Compound & Symmetry & System & Theory & Remark & Result & lab value \\
\hline
cubic AgIn$_{5}$S$_{8}$ & - & - & DFT-r2SCAN & - & formation energy -0.72 eV/atom & - \\
K-doped SnSe (10^16 cm⁻³) grown at 320 °C with an anion share of 1 & - & - & VASP (PBEsol with hybrid band edges) & - & log10 of the holes per cm³ 18.13; supersaturation -0.342 eV & - \\
YNiSi$_{2}$ & No. 63 & - & derived from the RPA on formation and cohesion (on PBEsol's orbitals) & - & heat of formation per weight by the RPA 1.546 kJ/g & - \\
stishovite (SiO$_{2}$) & No. 136 & N substituting for O, 1-in-16 replacement & r2SCAN+rVV10 & - & net spin moment of the cell 1 μB; largest spin moment on one atom 0.593 μB & - \\
SrIn2 & P63/mmc & - & PET-MAD-S 1.6 (machine-learned potential) & - & formation energy -0.62 eV/atom & - \\
elpasolite Cs2KBiF6 & - & - & DFT-r2SCAN & - & bulk modulus 33 GPa & - \\
NaCa$_{3}$Rh$_{3}$H$_{12}$ & No. 166 & - & DFT-r2SCAN & - & formation energy 0.24 eV/atom & - \\
Cs$_{2}$K$_{4}$WO$_{6}$ & No. 164 & - & DFT-r2SCAN & - & volume 21.1 Å³/atom & - \\
In$_{2}$PO$_{5}$ & No. 2 & N substituting for O (site 3 of 5), 1-in-20 replacement & HSEsol & - & theoretical gap between filled and empty levels 1.249 eV; net spin moment of the cell 1 μB; largest spin moment on one atom 0.072 μB & - \\
Ca$_{7}$Se$_{6}$Cl$_{2}$ & No. 123 & - & r2SCAN+rVV10 & - & density 3.45 g/cm³; energy above competing phases 58 meV/atom; cohesive energy 4.66 eV/atom & - \\
Ra3Mg2Hg & P4/mmm & - & DFT-PBEsol & - & volume 40.5 Å³/atom & - \\
CrV$_{2}$O$_{6}$ & No. 136 & - & DFT-PBE & - & density 4.67 g/cm³; energy above competing phases 39 meV/atom; cohesive energy 5.95 eV/atom; states at Fermi level 0.39 per eV per atom & - \\
wurtzite GaN & - & - & r2SCAN+rVV10 & - & theoretical smallest direct gap 2.314 eV & band gap 3.4 eV (hexagonal) \\
K$_{3}$InP$_{2}$ & No. 72 & temperature: 300 & r2SCAN+rVV10 & - & lattice thermal conductivity in its best direction at 300 K by the Boltzmann equation in r2SCAN 1.28 W/(m K); lattice thermal conductivity in its worst direction at 300 K by the Boltzmann equation in r2SCAN 1.04 W/(m K); ratio of the best direction's lattice thermal conductivity to the worst's at 300 K by the Boltzmann equation in r2SCAN 1.23; mean lattice thermal conductivity with one isotope of each element at 300 K by the Boltzmann equation in r2SCAN 1.14 W/(m K); mean width of the phonons, as a share of their frequency, in r2SCAN with dispersion forces at 300 K 3.8 %; share of the lattice thermal conductivity that is tunnelling between modes in r2SCAN with dispersion forces at 300 K 14 % & - \\
hexagonal close-packed Os & - & (0001)-plane biaxial strain: +1.6%, cell clamped out of plane & optB86b-vdW & - & density of states within about 0.2 eV of the Fermi level 0.639 states/eV per atom; mean Fermi velocity 7.513 10⁵ m/s; Drude plasma energy (mean over directions) 8.148 eV; Drude plasma energy (in the basal plane) 7.604 eV; Drude plasma energy (along c) 9.139 eV; resistivity times mean free path, ρλ (mean over directions) 5.695 10⁻¹⁶ Ω m² & - \\
AsSeI & P21/c & - & r2SCAN+rVV10 & - & hole mass in the heaviest direction 8.11 mₑ; holes' distance to the next band at their edge 0.69 eV; electrons' least distance to the next band, among the states near their edge 0.00 eV; holes' least distance to the next band, among the states near their edge 0.15 eV & - \\
TiMn$_{6}$Sn$_{5}$Ge & No. 183 & - & DFT-r2SCAN & - & largest atomic moment 3.66 μB; magnetisation 0.00 T; size of the spin polarisation at Fermi level 0.0 % & - \\
Cu$_{3}$Cl$_{4}$ & No. 121 & - & r2SCAN+rVV10 & - & density 3.89 g/cm³; cohesive energy 3.25 eV/atom; states at Fermi level 0.793 per eV per atom & - \\
KAuF$_{4}$ & No. 140 & - & DFT-PBEsol & - & elastic constant C33 42.96 GPa; elastic constant C44 11.95 GPa; Poisson's ratio (Hill average) 0.319; longitudinal speed of sound in a polycrystal 2.739 km/s; transverse speed of sound in a polycrystal 1.413 km/s; elastic Debye temperature 182.6 K & - \\
Ag$_{2}$Se & No. 141 & - & DFT-HSE06 & - & volume 23.1 Å³/atom & Ag2Se (P212121): volume 19.80 Å³/atom (diffraction) \\
LaYNb2O8 & C2 & - & DFT-r2SCAN & - & density 5.71 g/cm³; cohesive energy 7.07 eV/atom & - \\
NaAs$_{3}$ & No. 166 & - & DFT-r2SCAN & without LO-TO splitting & highest zone-center phonon 401 cm-1 & - \\
LiZnN & F-43m & - & DFT-PBEsol & - & theoretical band gap 0.68 eV & band gap 1.98 eV (photoacoustic spectroscopy) \\
GaIrSe & No. 31 & - & DFT-r2SCAN & - & formation energy -0.41 eV/atom & - \\